Computed values

[r²SCAN+U] KIn2PuCl6 in C2, No. 5: average volume per atom = 34.4 Å³ per atom
[r²SCAN] MgZrCo in Cmcm, No. 63: minimum optical phonon frequency ω_min at the Γ point (imaginary modes negative) = 95.14 cm-1
[r²SCAN] V6Mn5Ru in Immm, No. 71: Drude plasma frequency = 3.89 eV, square root of the mean-square Fermi velocity = 4.06 ×10⁵ m/s, ρ_0 × λ = 14.7 ×10⁻¹⁶ Ω m², smallest principal plasma frequency = 3.61 eV, maximum plasma frequency = 4.05 eV, ρλ product along the best axis = 13.7 ×10⁻¹⁶ Ω m²
[r²SCAN] Ca2ScPt4Al3 in P-4m2, No. 115: distance between the nearest platinum and aluminum atoms = 2.50 Å, distance between the nearest scandium and platinum atoms = 2.64 Å, distance between the nearest calcium and aluminum atoms = 3.25 Å
[GGA-PBEsol] V3Al in P4/mmm, No. 123 (remark: without LO-TO splitting): top zone-centre optical mode = 331 cm-1
[GGA-PBEsol] Ti4Ta4SiGe3 in Amm2, No. 38, +2.4% (100) biaxial strain (remark: without LO-TO splitting): top zone-centre optical mode = 341 cm-1
[HSE] fergusonite LaNbO4 in C2/c (remark: doubtful: the cell's symmetry or starting geometry may have kept it from a lower structure): average volume per atom = 14.1 Å³ per atom; vs expt.: volume = 13.85 Å³/atom (diffraction)
[HSE] TiRhAl2 in P-6m2, No. 187: electronic DOS in a window of about ±0.2 eV centered on the Fermi energy = 0.458 states/eV per atom, ⟨v_F⟩ = 5.667 10⁵ m/s
[r²SCAN] Cu3Ni3S8 in R-3m: EFG tensor eigenvalue V_zz for Ni = -1.80 ×10²¹ V/m², (V_xx − V_yy)/V_zz at the Ni site = 0.29, Ni NQCC (absolute value) = 7.05 MHz, highest NQR transition frequency for Ni = 3.58 MHz
[r²SCAN] Hf3Cu4Ga2 in C2/m: average volume per atom = 15.7 Å³ per atom
[PET-OMat-S (machine-learned potential)] PdNiIn2 in Fm-3m (remark: without LO-TO splitting): top zone-centre optical mode = 146 cm-1
[MN15-L] h-YInO3: computed widest band gap in the vicinity of the Fermi level = 2.521 eV, computed gap between the highest occupied and lowest unoccupied levels = 2.521 eV; vs expt.: band gap = 3.8 eV (powder, diffuse reflectance edge)
[r²SCAN+rVV10 shifted to the HSE06 gap] C22H19CuN3O5S in P1, No. 1: direct absorption onset at α = 1 μm⁻¹ = 3.28 eV, computed absorption onset energy minus bandgap = 0.05 eV, direct absorption onset at α = 10 μm⁻¹ = 4.52 eV, α at 589 nm (direct transitions only) = 0.00 per μm, ideal solar cell efficiency for a 0.5 μm thick absorber with direct absorption only = 1.4 %
[r²SCAN] Zn4CuSi in P4/mmm: ρ_ph(300 K) in the ab plane = 7.461 uOhm cm, c-axis ρ_e-ph at 300 K = 8.318 uOhm cm, λ_e-ph = 0.394, electron mean free path (EMFP) at 300 K = 15.03 nm
[r²SCAN] Ho(CH3ON)2(HCO2)3 in C2, No. 5 (remark: 4f levels left out): computed energy band gap = 5.13 eV
[r²SCAN+U shifted to the HSE06 gap] Zn2MnSiO6 in P2_1, No. 4: principal refractive index at 589 nm (axis inclined 23° to c) = 2.06, refractive index at 589 nm in a direction 17° from the a axis = 2.12, refractive index n_b at 589 nm = 2.20
[r²SCAN] Sc6NiRu5 in Immm, No. 71: Sc 3d orbital occupancy per atom = 1.8, band center ε_3d − E_F of occupied Sc states = -1.86 eV, Ni 3d orbital occupancy per atom = 8.9, band center ε_3d − E_F of occupied Ni states = -1.75 eV, Ru 4d orbital occupancy per atom = 7.6, band center ε_4d − E_F of occupied Ru states = -1.73 eV
[r²SCAN+D3(BJ)] C7H8S in P2_1, No. 4: electron effective mass = 1.42 m_0
[rev-vdW-DF2] Hg3ZnSeTe3 in Pmm2, No. 25: minimum optical phonon frequency ω_min at the Γ point (imaginary modes negative) = -43.75 cm-1
[r²SCAN+rVV10] Nb2GaC(0001) on top of Ge2Sb2Te5(0001): shortest nearest-neighbor distance across the interface = 2.71 Å, interface dipole Δ = 0.01 eV
[r²SCAN] Na8Si7O18 in R-3m, No. 166: electron effective mass m_n* (density of states) = 0.47 m_0, N_c at 300 K = 8e+18 per cm³, energy separation to the next conduction band = 2.19 eV, hole effective mass = 7.6 m_0, m*_DOS,h = 14 m_0, N_v at 300 K = 1.4e+21 per cm³
[r²SCAN] Sr3Mg8Zn3 in Immm, No. 71: 4d-projected local density of states at the Fermi level per eV per strontium atom = 0.93, 3d-projected local density of states at the Fermi level per eV per zinc atom = 0.004
[HSE] Ca8Mn8TiSi7O32 in Cm, No. 8: net spin moment = 0.00 μB per atom
[r²SCAN] Ba4GaSi3 in Pmm2: μ_0M = 0.019 T, spin polarization of the density of states at the Fermi level = -28 %
[r²SCAN] Zr2Cu3Ga in Fmmm, No. 69: ρ = 7.766 g cm⁻³, mean nearest-neighbor separation = 2.606 Å
[r²SCAN] Cu2Ga2Se3S in C2, No. 5: vibrational frequency with the highest IR intensity = 327 cm-1, intensity of the strongest infrared line = 393 km/mol, IR intensity summed over all modes = 1446 km/mol, maximum polar-mode LO frequency ω_LO = 349 cm-1
[r²SCAN+rVV10 shifted to the HSE06 gap] C16H17F3N2O2 in P-1, No. 2: direct absorption onset at α = 1 μm⁻¹ = 3.38 eV, computed absorption onset energy minus bandgap = 0.02 eV, direct absorption onset at α = 10 μm⁻¹ = 3.39 eV, α at 589 nm (direct transitions only) = 0.00 per μm, ideal solar cell efficiency for a 0.5 μm thick absorber with direct absorption only = 1.3 %
[r²SCAN] KCoVS3 in P2_1/m, No. 11: Co NQCC (absolute value) = 20.2 MHz, highest NQR transition frequency for Co = 3.90 MHz, EFG tensor eigenvalue V_zz for V = -6.33 ×10²¹ V/m², (V_xx − V_yy)/V_zz at the V site = 0.02, V NQCC (absolute value) = 7.96 MHz, highest NQR transition frequency for V = 1.71 MHz
[r²SCAN] ScPt2ZnGa2 in P-3m1: elastic tensor component C11 = 240 GPa, elastic tensor component C12 = 166 GPa, elastic tensor component C13 = 88.4 GPa, elastic tensor component C33 = 138 GPa, elastic tensor component C44 = 18.6 GPa, elastic tensor component C14 = 11.0 GPa
[r²SCAN] FeNiPd14 in Amm2: 3d-projected local density of states at the Fermi level per eV per iron atom = 0.38, 3d-projected local density of states at the Fermi level per eV per nickel atom = 0.82, 4d-projected local density of states at the Fermi level per eV per palladium atom = 0.93
[r²SCAN+U] MnVF5 in C2/c, No. 15: root-mean-square displacement of manganese atoms along a at 298 K = 0.084 Å, rms displacement of Mn along the b axis at 298 K = 0.091 Å, √⟨u_c²⟩ of Mn at 298 K = 0.117 Å, root-mean-square displacement of vanadium atoms along a at 298 K = 0.074 Å, rms displacement of V along the b axis at 298 K = 0.082 Å, √⟨u_c²⟩ of V at 298 K = 0.080 Å
[G0W0 with spin-orbit coupling] CdSb2 in I4_122, No. 98: computed energy band gap = 0.31 eV